DFT results

Compound; Symmetry; Case; observed; Theory; Remark; Result
FeCl2F; C2, monoclinic; -; -; r2SCAN+U; -; "D_calc 3.25 g/cm³; formation energy ΔE_cp relative to the most competing phases 123 meV/atom"
Cu3Ru4O12; Im-3, cubic; -; -; DFT (r2SCAN); -; volume per atom 10 Å³/atom
Rh9H; I4/mmm, tetragonal; -; -; DFT (r2SCAN); -; "D_calc 12.22 g/cm³; formation energy ΔE_cp relative to the most competing phases 31 meV/atom; cohesive energy (E_coh) 5.08 eV atom⁻¹; density of states at the Fermi energy 1.19 per eV per atom"
cesium pertechnetate; Pnma, orthorhombic; -; -; an optimally tuned hybrid (PBE-based); -; "tuned SR EXX fraction 25.9 %; spread of the WF selected for tuning 2.98 Å²"
MgWMoO7; R3m, rhombohedral; -; -; DFT (r2SCAN); -; "D_calc 3.29 g/cm³; formation energy ΔE_cp relative to the most competing phases 55 meV/atom; cohesive energy (E_coh) 5.88 eV atom⁻¹"
C15 ZrZn2; Fd-3m, cubic; -; formation enthalpy = -148 kJ/mol (298 K); WC; -; formation energy -0.3 eV atom⁻¹
CrWO4; C2/m, monoclinic; -; -; hybrid DFT (HSE06); -; computed band gap 1.8 eV
CdSn5O6; Pmm2, orthorhombic; 2D sheet, number of layers: 1; -; DFT (LDA); -; cleaving energy 0.6 J m-2
antimony oxysulfide; C2/m, monoclinic; 2D sheet, number of layers: 1; -; rev-vdW-DF2; -; cleaving energy 0.4 J m-2
Tl2MgCl4; I4/mmm, tetragonal; -; -; r2SCAN+rVV10; -; "D_calc 5.03 g/cm³; formation energy ΔE_cp relative to the most competing phases 20 meV/atom; cohesive energy (E_coh) 3.33 eV atom⁻¹"
NaVN2; P4/nmm, tetragonal; -; -; DFT (r2SCAN); -; "D_calc 3.35 g/cm³; cohesive energy (E_coh) 4.74 eV atom⁻¹"
calcium disilicide; Fm-3m, cubic; -; CaSi2 (P-3m1): volume = 22.25 Å³/atom (diffraction); MACE-MPA-0 (machine-learned potential); -; volume per atom 26 Å³/atom
PbInF7; P2_1/c, monoclinic; -; -; r2SCAN+rVV10; -; formation energy -2.4 eV atom⁻¹
akimotoite (magnesium metasilicate); -; at 6 GPa; -; DFT-PBEsol; -; electron band mass 0.40 m₀
La2O2Te; I4/mmm; gap: HSE06; -; the Bethe-Salpeter equation (on r2SCAN's bands); -; "BSE binding energy of the lowest singlet exciton 0.294 eV; energy of the first bright exciton relative to the lowest singlet exciton 0.000 meV; energy spacing from the lowest singlet exciton (S_1) to the first nondark one 0.000 meV; total oscillator strength of the first bright excitonic transition 1.69 per nm³; first bright exciton's oscillator strength in its most strongly absorbed polarisation 2.5 per nm³; ΔE_ST 37.1 meV"
β-germanium disulfide; P2_1/c, monoclinic; -; "density = 2.935 g/cm³ (α (high-temperature form)); GeS2 (phase not stated): cohesive energy = 3.63 eV per atom (heats of formation)"; r2SCAN+rVV10; -; "D_calc 2.93 g/cm³; formation energy ΔE_cp relative to the most competing phases 8 meV/atom; cohesive energy (E_coh) 3.80 eV atom⁻¹"
L12 YIn3; -; +1% isotropic strain within the (001) plane; -; DFT-PBEsol; without LO-TO splitting; highest phonon wavenumber at q = 0 (without LO–TO splitting) 164 cm^-1
Cs2BiInBr6; R-3; -; -; r2SCAN+rVV10; -; volume per atom 39 Å³/atom
Li2VOF5; Imm2; -; -; the Bethe-Salpeter equation (on r2SCAN's bands); -; "total oscillator strength of the first bright excitonic transition 0.12 per nm³; ΔE_ST 341.1 meV; BSE binding energy of the lowest singlet exciton 4.167 eV; energy of the first bright exciton relative to the lowest singlet exciton 1360 meV"
VWC; Pmn2_1, orthorhombic; -; -; revPBE; doubtful: it includes the strain energy of another functional's geometry; formation energy -0.3 eV atom⁻¹
cesium hexachlororhenate; Fm-3m, cubic; -; volume = 29.96 Å³/atom (diffraction); r2SCAN+rVV10; -; volume per atom 29 Å³/atom
FeAl(PO4)2; P1, triclinic; -; -; r2SCAN+U; -; volume per atom 14 Å³/atom
TiSi2C3; I-4m2, tetragonal; -; -; hybrid DFT (HSE06); -; computed band gap 1.6 eV
Lu4PdGa12; Im-3m, cubic; -; -; DFT-PBEsol; -; "average linear CTE at 300 K from full quasi-harmonic PBEsol calculations 17.1 ×10⁻⁶ K⁻¹; fraction of the positive thermal expansion canceled by negative-Grüneisen modes at 300 K (PBEsol) 0.0 %"
α-tin monoxide; P4/nmm, tetragonal; -; density = 6.446 g/cm³ (tetragonal); HSE06+D3; -; "D_calc 6.81 g/cm³; formation energy ΔE_cp relative to the most competing phases 59 meV/atom"
cubic niobium carbide; -; -; zone-centre TO phonon = 17 THz (zone-centre optical mode, TO and LO not distinguished); DFT-PBEsol; without LO-TO splitting; highest phonon wavenumber at q = 0 (without LO–TO splitting) 542 cm^-1
BaTa2S4; Pmm2, orthorhombic; -; -; r2SCAN+rVV10; -; "D_calc 6.82 g/cm³; cohesive energy (E_coh) 6.10 eV atom⁻¹"
Hf2Mn4Si3; Amm2; -; -; DFT (r2SCAN); the magnetic order is undecided; magnetic moment 1.2 μ_B/atom
Sr4Cr2W2O11; I4/mmm, tetragonal; -; -; DFT (r2SCAN); -; "largest local moment 2.54 μ_B; μ_0M 0.00 T; Fermi-level spin polarization magnitude 0.0 %; ferromagnetic stabilization energy relative to the lowest competing magnetic order -188 meV per magnetic atom"
niobium dioxyfluoride; Amm2, orthorhombic; -; NbO2F (Pm-3m): density = 4 g/cm³; r2SCAN+rVV10; -; "D_calc 3.89 g/cm³; cohesive energy (E_coh) 6.31 eV atom⁻¹"
Ti5Mn7H3; P3, trigonal; double counting: fixed, kelvin: 600; -; PBEsol+DMFT at 600 K with a fixed double counting, paramagnetic; -; "E_g (DMFT, paramagnetic) 0.0 eV; mass renormalisation factor within DMFT 2.5; Sommerfeld coefficient γ per formula unit from DMFT 151.1 mJ/(mol K²); max. long-lived local moment m_z (DMFT, PM phase) 1.6 μ_B; largest instantaneous local magnetic moment along one axis from DMFT 2.58 μ_B"
PtZn; P4/mmm, tetragonal; in the unit cell of NiZn; -; DFT-PBEsol; -; "density of states N(E) averaged over approximately E_F ± 0.2 eV 0.175 states/eV per atom; mean Fermi speed 13.05 10⁵ m/s; direction-averaged ω_p 8.487 eV; in-plane Drude plasma frequency 7.494 eV; Drude plasma energy ħω_p along the c axis 10.19 eV; orientation-averaged ρλ product 9.240 10⁻¹⁶ Ω m²"